ordered HgSe0.75Te0.25 in R3m, (11-20) biaxial strain, ε∥ = +2.4%, ε⊥ = 0 | r2SCAN | minimum optical phonon frequency ω_min at the Γ point (imaginary modes negative): 18.47 cm⁻¹
Cu9Ga2Al in P4/mmm | r2SCAN | 3d-projected local density of states at the Fermi level per eV per copper atom: 0.099 | 4s-projected local density of states at the Fermi level per eV per gallium atom: 0.071 | 4p-projected local density of states at the Fermi level per eV per gallium atom: 0.51 | 3p-projected local density of states at the Fermi level per eV per aluminum atom: 0.48
KLiTiF6 in P312 | r2SCAN | average net Bader charge per K atom: 0.93 e | average net Bader charge per Li atom: 0.92 e | average net Bader charge per Ti atom: 2.54 e | average net Bader charge per F atom: -0.73 e
TiIrSi in Pnma, Li substituting for Ti, 1 in 8 | HSE06 | average DOS within approximately ±0.4 eV of the Fermi level: 0.298 states/eV per atom
AgBiSnTe3 in P21/m, point defect v_Te, on the 2e position, fractional coordinates 0.73, 0.25, 0.98 | DD-RSH-CAM (remark: further charges may be stable; By its imaginary polar vibration the perfect crystal would distort at 0 K, and these numbers are for the undistorted form) | (0/+2) transition level above the valence band: 0.55 eV | (0/+2) transition level below the conduction band: 0.21 eV
Ba2SrPd4Sn3 in P-4m2 | r2SCAN | average DOS within approximately ±0.4 eV of the Fermi level: 0.579 states/eV per atom
L12 CrPt3 in Pm-3m, +1.5% biaxial strain in the (001) plane, other dimensions held | LAK | net spin moment: 0.85 μ_B/atom; vs experiment: CrPt3 (Pm-3m): net moment = 0.63 μB/atom (from the magnetisation, on an annealed alloy)
Fr2CoO3 in Cmcm | r²SCAN+U | net spin moment: 0.00 μ_B/atom
Y4AsTe2Se in P2/m | r²SCAN+rVV10 | bare intraband plasma frequency ħω_p: 3.50 eV | minimum unscreened plasma energy over polarizations: 2.69 eV | energy of the lowest plasmon mode: 16.37 eV | plasmonic figure of merit −ε′/ε″ at 633 nm: 0.03 | percentage of solar radiation absorbed by an opaque slab: 54 % | T_vis of a 10 nm film: 64 %
calcium scandium oxide (CaSc2O4) in Pnma | r2SCAN | density: 3.93 g/cm3 | E_hull (compound itself excluded from the hull): -16 meV per atom | atomisation energy per atom: 6.75 eV atom⁻¹; vs experiment: density = 3.89 g/cm³
PdPtNi2GeSi in P4mm | HSE06 (remark: without LO-TO splitting) | highest phonon wavenumber at q = 0 (without LO–TO splitting): 415 cm⁻¹
Cd3Zn2Se4Te in Imm2 | PBE0-1/3 | calculated band-gap energy: 2.43 eV